Calculated properties

yttrium copper cadmium telluride Y2Cu2CdTe5 (space group R3m) / DFT-r2SCAN / atomic volume: 30 Å³/atom
hcp Ag (space group P63/mmc), at 3 GPa / DFT-r2SCAN / electronic DOS in a window of about ±0.2 eV centered on the Fermi energy: 0.263 states/eV per atom / avg. Fermi velocity v_F: 14.26 10⁵ m/s / intraband plasma frequency ω_p (isotropic average): 9.373 eV / basal-plane Drude plasma energy ħω_p: 9.398 eV / bare c-axis plasma frequency ω_p,c: 9.323 eV / direction-averaged ρλ: 8.278 10⁻¹⁶ Ω m²; vs observed: Ag (Fm-3m) at ambient pressure: plasma energy 9.01 eV (Drude fit by eye to infrared optical constants), plasma energy 9 eV (approximate, Drude plasma energy), plasma energy 9.2 eV (Drude fit with constant interband permittivity)
Na3As-type Li3P, (0001) plane strained biaxially by +2% / PBEsol+D3 / lowest ω_opt(Γ) (< 0 if imaginary): 122.9 cm⁻¹
sodium calcium gallium arsenide NaCaGaAs2 (space group Cmc21) / DFT-HSE06 / net magnetization: 0.0 μB/atom
Ca2BeGe2O7 (space group P-421m) / DFT-PBEsol / clamped-ion dielectric permittivity ε(∞): 3.34 / lowest zone-centre optical mode frequency: 68 cm⁻¹ / highest zone-centre vibrational frequency including the LO shift: 859 cm⁻¹ / polar coupling factor 1/ε(∞) − 1/ε(0): 0.202
actinium aluminum iodide Ac2Al2I (space group P-3m1) / r²SCAN+rVV10 / atomic volume: 35 Å³/atom
thallium aluminum molybdenum oxide TlAlMo2O8 (space group P-3m1) / DFT-r2SCAN / net magnetization: 0.0 μB/atom
strontium chromium ruthenium oxide Sr2CrRuO6 (space group R-3), transition: Curie / PBE force theorem / Curie-Weiss temperature Θ_CW from force-theorem exchange parameters: -638 K
lithium rhodium boride LiRh6B4 (space group P-6m2) / DFT-r2SCAN / net magnetization: 0.0 μB/atom
thallium bismuth oxide TlBiO2 (space group I-4) / r²SCAN+rVV10 / ΔH_f: -1.1 eV atom⁻¹
Ta-W-Mo-Ru compound TaWMoRu (space group F-43m) / MACE-MPA-0 (machine-learned potential) / atomic volume: 16 Å³/atom
hafnium tantalum boride HfTaB4 (space group P6/mmm) / r²SCAN+rVV10 / ΔH_f: -0.9 eV atom⁻¹
cesium indium fluoride CsInF4 (space group P4/mmm) / DFT-HSE06 / computed energy band gap: 6.4 eV
zirconium zinc nitride Zr6ZnN (space group R-3) / DFT-r2SCAN / ρ: 6.56 g cm⁻³ / energy relative to competing phases: 142 meV per atom / cohesive energy (E_coh): 5.54 eV atom⁻¹ / Fermi-level density of states: 0.74 per eV per atom
rubidium strontium calcium chloride RbSrCaCl5 (space group P21/c) / r²SCAN+rVV10 / ρ: 3.08 g cm⁻³ / energy relative to competing phases: -5 meV per atom / cohesive energy (E_coh): 4.20 eV atom⁻¹
HgF2 (space group Fm-3m) / DFT-PBEsol / ρ: 9.277 g cm⁻³ / average nearest-neighbor distance: 2.403 Å / a-axis length: 5.549 Å / average nearest-neighbor distance at the 8-coordinate Hg site: 2.403 Å; vs observed: a = 5.54 Å (fluorite type)
Mn2CrF6 (space group C2/m), transition: Curie / r²SCAN+U fit to orders / Weiss constant from a fit to ordered spin states: -27 K / width of the magnon spectrum from mapping the energies of magnetic orders onto a spin model: 6 meV / D_sw (energy-mapping method): 11 meV Å²
Mg2Si (space group Fm-3m) / WC (remark: doubtful: the gap is so narrow that the bands may be crossed or inverted) / computed energy band gap: 0.1 eV; vs observed: band gap 0.78 eV (0 K)
nickel beryllium boride Ni4BeB4 (space group P-4m2) / DFT-r2SCAN / modulus of rigidity: 110 GPa / tensile modulus: 285 GPa
KNaCd3O4 (space group Cm) / DFT-r2SCAN / ρ: 5.12 g cm⁻³ / energy relative to competing phases: 19 meV per atom / cohesive energy (E_coh): 3.11 eV atom⁻¹
potassium palladium carbide K2PdC2 (space group P-3m1) / an independent-particle absorption spectrum (r²SCAN+rVV10, shifted to HSE06's gap) / birefringence at a wavelength of 589 nm: 1.366 / refractive index at 589 nm: 2.63 / computed offset of the absorption edge above E_g: 0.03 eV
monoclinic Y2O3 (space group C2/m) / DFT-PBE / ρ: 5.37 g cm⁻³ / cohesive energy (E_coh): 7.08 eV atom⁻¹; vs observed: density 5.43 g/cm³ (monoclinic); Y2O3 (cubic, Ia-3): cohesive energy 7.2726 eV per atom (0 K)
tantalum molybdenum nitride TaMoN (space group P3m1) / PET-OMat-S (machine-learned potential) / lowest ω_opt(Γ) (< 0 if imaginary): 81.13 cm⁻¹
aluminum fluoride AlF3 (space group P6/mmm) / DFT-HSE06 / computed E_g^dir: 10.95 eV; vs observed: AlF3 (R-3c): band gap 11.0 eV (approximate value)
barium gold germanide BaAuGe (space group P63/mmc) / r²SCAN, from the optical spectrum / plasma frequency of the conduction electrons: 4.28 eV
Heusler ScCo2Sn / DFT-r2SCAN / net magnetization: 0.0 μB/atom; vs observed: saturation moment per atom 0.255 μB (at 4.2 or 5 K)
calcium tin zirconium oxide Ca2SnZrO6 (space group Fm-3m) / rigid-ion Morse (force field) / lowest ω_opt(Γ) (< 0 if imaginary): -209.6 cm⁻¹
lanthanum nickel antimonide LaNiSb2 (space group P4/nmm) / DFT-r2SCAN / net magnetization: 0.0 μB/atom
NbSCl (space group P21/m) / r²SCAN+rVV10 / ρ: 4.30 g cm⁻³ / energy relative to competing phases: 73 meV per atom / cohesive energy (E_coh): 5.17 eV atom⁻¹ / Fermi-level density of states: 0.34 per eV per atom
MnF (space group Pnma) / DFT-PBE / ρ: 3.88 g cm⁻³ / energy relative to competing phases: 444 meV per atom / cohesive energy (E_coh): 3.84 eV atom⁻¹
zircon-type ScAsO4 (space group I41/amd) / DFT-r2SCAN / ρ: 4.41 g cm⁻³ / energy relative to competing phases: -117 meV per atom / cohesive energy (E_coh): 5.51 eV atom⁻¹
MgAl2GeAs4 (space group I-4) / r²SCAN+rVV10 / atomic volume: 24 Å³/atom